DFT results

Hf(P2S6)2 [I41/a]; r2SCAN meta-GGA; hole effective mass m$_{h}$* in the (001) plane: 11 m0; hole eff. mass (c direction): 0.72 m0
ZnGa$_{2}$S$_{4}$ [P$\bar{4}$2m], missing Ga atom; r2SCAN with HSE06 band edges (remark: further charges may be stable); 0–0 transition energy for electron capture starting from charge state +1: 1.74 eV; Franck–Condon shift for electron capture at charge +1: 1.59 eV; mean energy of the phonons coupled to electron capture by a center of charge +1: 24 meV; lower-bound Huang-Rhys factor for capture of an electron by the defect with charge +1: 66.8; classical energy barrier to non-radiative electron capture by the defect in charge state +1: 0.00 eV
BiScBr$_{6}$ [C2]; r2SCAN+rVV10; effective mass of electrons: 13.00 m0
C7H6Cl4N2O2 [Cc], at 4 GPa; HSE06+D3; calculated minimum direct energy gap: 3.798 eV
TiIr$_{2}$Ge [Fm$\bar{3}$m]; PET-OMat-S (machine-learned potential); formation enthalpy: -0.4 eV/atom
SiTe$_{2}$ [I4/mcm], under 4.5 GPa; r2SCAN meta-GGA; V/N: 25 A^3/atom
BaCuSi [P6$_{3}$/mmc]; HSE12; calculated band-gap energy: 0.0 eV
Cs$_{2}$MnF$_{4}$ [I4/mmm]; PBEsol+SOC; highest spin moment of any atom: 4.550 Bohr magnetons; maximum absolute local orbital moment: 0.000 Bohr magnetons
C$_{15}$H$_{12}$Br$_{2}$N$_{2}$ [P$\bar{1}$]; HSE06 hybrid DFT; calculated band-gap energy: 4.0 eV
YNiSn$_{2}$ [Cmcm]; r2SCAN meta-GGA; interband contribution to ε$_{2}$ at 3 eV: 15; interband contribution to ε$_{2}$ at 5 eV: 10
CuSO4 [Pnma]; r2SCAN meta-GGA; unit-cell edge length a: 8.386 angstrom; b-axis length: 6.670 angstrom; length of lattice vector c: 4.874 angstrom; vs observed: a = 8.409, b = 6.709, c = 4.833 Å (diffraction, on the paper's own axes)
Ti$_{2}$RhGa [Cmmm]; r2SCAN meta-GGA; unscreened Drude ħω_p: 4.59 eV; unscreened plasma energy (minimum over polarisation directions): 3.67 eV; lowest plasmon frequency: 15.94 eV; opaque-surface solar absorptance α$_{sol}$: 40 %; daylight transmission at 10 nm thickness: 19 %; hyperbolic bandwidth: 0.00 eV
FeBe$_{4}$B [R3m]; DFT-LDA; V/N: 7 A^3/atom
AgAlO$_{2}$(10$\bar{1}$0) [P6$_{3}$/mmc]/AgAlTe$_{2}$(110) [I$\bar{4}$2d] interface; r2SCAN+rVV10 with HSE06 band edges; valence-band edge of the film above that of the substrate: -1.68 eV; conduction-band edge of the film above that of the substrate: -0.766 eV
Tl$_{2}$CrNp$_{2}$S$_{6}$ [C2/m]; r2SCAN+rVV10; avg. Bader charge (Tl): 0.63 e; avg. Bader charge (Cr): 1.40 e; avg. Bader charge (Np): 1.95 e; avg. Bader charge (S): -1.09 e
Bi3B5O12 [Pnma]; r2SCAN+rVV10; V/N: 12 A^3/atom; vs observed: volume = 11.72 Å³/atom (diffraction)
C17H13IN2O2Pd [P-1]; r2SCAN+rVV10; nearest-neighbour bond length d(Pd–I): 2.60 angstrom
MnFeB$_{2}$ [Pmn2$_{1}$]; r2SCAN meta-GGA; unscreened Drude ħω_p: 4.00 eV; unscreened plasma energy (minimum over polarisation directions): 3.24 eV; localised surface plasmon Q factor (−ε$_{1}$/ε$_{2}$) for 633 nm light: 0.07; opaque-surface solar absorptance α$_{sol}$: 43 %; daylight transmission at 10 nm thickness: 23 %; hyperbolic bandwidth: 0.00 eV
LaYB$_{12}$ [P4/mmm]; r2SCAN meta-GGA; formation enthalpy: -0.5 eV/atom
Ru$_{5}$Rh [Amm2]; r2SCAN meta-GGA; DOS(E$_{F}$): 0.76 per eV per atom
Mg3N2 [R-3c], (10-11) surface, ending in Mg over N, Mg and N; r2SCAN meta-GGA; out-of-plane displacement of outer magnesium atoms (positive away from the slab centre): -0.18 angstrom
Na$_{5}$InCl$_{6}$ [C2/m]; HSE06 hybrid DFT; calculated band-gap energy: 4.2 eV
CaPd [Pnma]; r2SCAN meta-GGA; unscreened Drude ħω_p: 2.45 eV; unscreened plasma energy (minimum over polarisation directions): 2.32 eV; lowest plasmon frequency: 6.97 eV; localised surface plasmon Q factor (−ε$_{1}$/ε$_{2}$) for 633 nm light: 0.44; opaque-surface solar absorptance α$_{sol}$: 42 %; daylight transmission at 10 nm thickness: 40 %
V$_{2}$PtC [R$\bar{3}$m]; r2SCAN meta-GGA; V 3d orbital occupancy per atom: 3.9; centroid of the occupied V 3d PDOS (E$_{F}$ = 0): -2.85 eV; Pt 5d orbital occupancy per atom: 8.9; centroid of the occupied Pt 5d PDOS (E$_{F}$ = 0): -3.90 eV; C 2p orbital occupancy per atom: 3.3; centroid of the occupied C 2p PDOS (E$_{F}$ = 0): -4.83 eV
Ni$_{9}$CdInSnN$_{3}$ [P3m1]; r2SCAN meta-GGA; volumetric mass density: 8.99 g cm⁻³; ΔE vs. competing phases: 10 meV per atom; cohesive energy E$_{c}$: 4.30 eV/atom; density of states at the Fermi energy: 0.34 per eV per atom
Sr$_{3}$CuNb$_{2}$O$_{9}$ [C2/m]; r2SCAN+U; electric field gradient V$_{zz}$ at Cu: -20.0 ×10²¹ V/m²; EFG asymmetry (Cu): 0.03; Cu quadrupolar coupling constant C$_{Q}$ (absolute value): 106 MHz; maximum copper nuclear quadrupole resonance (NQR) frequency: 53.1 MHz; electric field gradient V$_{zz}$ at Nb: -1.64 ×10²¹ V/m²; EFG asymmetry (Nb): 0.39
NaAgMn$_{2}$Br$_{6}$ [R3]; r2SCAN+U+rVV10; V/N: 26 A^3/atom
SrCu$_{3}$Ga [Imma]; r2SCAN meta-GGA; electric field gradient V$_{zz}$ at Sr: -3.00 ×10²¹ V/m²; EFG asymmetry (Sr): 0.71; Sr quadrupolar coupling constant C$_{Q}$ (absolute value): 22.1 MHz; maximum strontium nuclear quadrupole resonance (NQR) frequency: 3.53 MHz; electric field gradient V$_{zz}$ at Ga: 6.28 ×10²¹ V/m²; EFG asymmetry (Ga): 0.53
Ta$_{3}$Cr$_{2}$ [I4/mmm]; PET-OMat-S (machine-learned potential); VRH shear modulus G: 58.66 GPa; VRH Young's modulus: 160.9 GPa; elastic stiffness coefficient c$_{11}$: 332.8 GPa; elastic stiffness coefficient c$_{12}$: 148.6 GPa; elastic stiffness coefficient c$_{13}$: 146.2 GPa; elastic stiffness coefficient c$_{33}$: 333.7 GPa
Ba2PdBi6 [P-3m1]; r2SCAN+rVV10; C$_{11}$: 66.3 GPa; C$_{12}$: 36.0 GPa; C$_{13}$: 41.4 GPa; C$_{33}$: 61.2 GPa; C$_{44}$: 4.5 GPa; C$_{14}$: 2.7 GPa
CsCuMnCl$_{5}$ [C2/c]; HSE06 hybrid DFT; calculated band-gap energy: 1.4 eV
Ho$_{2}$Fe$_{2}$O$_{7}$ [Fd$\bar{3}$m]; r2SCAN+U; unscreened Drude ħω_p: 2.29 eV; lowest plasmon frequency: 13.19 eV; opaque-surface solar absorptance α$_{sol}$: 73 %; daylight transmission at 10 nm thickness: 76 %; mean interband ε″ (800–2500 nm): 7.6